First-principles data

r²SCAN+rVV10 gives AlScN2 in P-4m2, No. 115 ((001)-plane biaxial strain: -0.8%) a V/N of 12.3 A^3/atom.
PBEsol predicts that SnIn3 in I4/mmm, No. 139 has a V/N of 25.9 A^3/atom.
HSE06 predicts that Mg3ScO3N in P4/nmm has a V/N of 9.9 A^3/atom.
PBEsol gives purple plague (Al2Au) in Fm-3m, No. 225 a V/N of 18.0 A^3/atom. As measured, it has a volume of 18.00 Å³/atom (diffraction).
r²SCAN+rVV10 gives Y2C electride in R-3m a V/N of 22.9 A^3/atom. Experimentally, Y2C (R-3m) has a volume of 22.71 Å³/atom (diffraction).
r2SCAN gives BiSCl in Pnma, No. 62 a V/N of 27.2 A^3/atom. Experimentally, it has a volume of 25.33 Å³/atom (diffraction).
r²SCAN+rVV10 gives PaCs2F7 in Pmmn, No. 59 a V/N of 21.8 A^3/atom. Experimentally, PaCs2F7 (C2/c) has a volume of 18.07 Å³/atom (100 K, diffraction).
r2SCAN predicts that Fe2Ba3O8 in C2/m, No. 12 has a V/N of 15.5 A^3/atom.